- KMnTe2 (I-4m2, 8 atoms per cell, single crystal, single-crystal X-ray diffraction): cell volume (measured) 303.4 Å³
- PrCo4B4 (P42/n, 18 atoms per cell, 298 K): cell volume (measured) 191.5 Å³
- Ge3Zn2O8 (ordered spinel, P4332, Z = 4, X-ray diffraction): cell volume (measured) 554 Å³
- Si2N2O (Cmc21, Z = 4, diffraction): cell volume (measured) 234 Å³
- NaCu5S3 (hexagonal, P6322, 18 atoms per cell): cell volume (measured) 304 Å³
- LiNi2P3O10 (P21/m, Z = 2, 298 K, diffraction): cell volume (measured) 337.7 Å³
- C10H14KO17Tb (Cmc21, Z = 4, 293 K, diffraction): cell volume (measured) 1694 Å³
- MnGaPd2 (Fm-3m, 16 atoms per cell, 130 K, powder X-ray diffraction): cell volume (measured) 234.2 Å³
- PbGd3C (cubic antiperovskite, Pm-3m, Z = 1): cell volume (measured) 121.1 Å³
- Li3Si3Ag2 (P42/nnm, 16 atoms per cell, diffraction): cell volume (measured) 226 Å³
- Pr2Mo2C3 (P21/c, 28 atoms per cell, diffraction): cell volume (measured) 438.4 Å³
- TlI (Cmcm, Z = 4, diffraction): cell volume (measured) 309.4 Å³
- CdTe (zinc blende, F-43m, 8 atoms per cell): cell volume (measured) 271.8 Å³
- KNa2P3O9 (P-1, Z = 2, diffraction): cell volume (measured) 403.5 Å³
- CaPdAl (Pbcm, 12 atoms per cell, X-ray diffraction): cell volume (measured) 251.8 Å³
- Zn4(BO2)6S (sodalite, cubic, I-43m, 46 atoms per cell): cell volume (measured) 445.1 Å³
- TlCdN3O6 (R3, hexagonal axes, 33 atoms per cell, diffraction): cell volume (measured) 464.4 Å³
- C7H10I2N2OSe (P-1, Z = 2, 150 K, diffraction): cell volume (measured) 615.3 Å³
- ThP (NaCl type, Fm-3m, Z = 4): cell volume (measured) 196.9 Å³
- BeTl2F4 (Pnma, 28 atoms per cell, 2 K, diffraction): cell volume (measured) 459.5 Å³
- GaN (2H, P63mc, 4 atoms per cell): cell volume (measured) 45.65 Å³
- Li (bcc, Im-3m, 2 atoms per cell, 298 K, isotope 7Li): cell volume (measured) 43.23 Å³
- Cs3Ti2Br9 (P63/mmc, 28 atoms per cell): cell volume (measured) 921 Å³
- TlPAuSe3 (C2/m, 24 atoms per cell, 175 K, diffraction): cell volume (measured) 619.5 Å³
- GeSb4Te7 (trigonal layered 147 phase, P-3m1, Z = 1, single crystal, 300 K, powder XRD): cell volume (measured) 369.1 Å³
- CsAgCl2 (Cmcm, 16 atoms per cell, diffraction): cell volume (measured) 477.4 Å³
- Mg2Nd (Cu2Mg type, Fd-3m, 24 atoms per cell): cell volume (measured) 652.7 Å³
- H10C6O (P212121, Z = 4, 150 K, diffraction): cell volume (measured) 574.6 Å³
- EuCuAs (hexagonal BeZrSi-type, P63/mmc, Z = 2, single crystal, single-crystal X-ray diffraction): cell volume (measured) 130.2 Å³
- SmCrO4 (I41/amd, Z = 4, diffraction): cell volume (measured) 334.2 Å³
- NbB2 (P6/mmm, Z = 1, powder, 300 K, X-ray diffraction): cell volume (measured) 27.37 Å³
- Sr2GaSbO6 (double perovskite, I4/m, 20 atoms per cell): cell volume (measured) 243.2 Å³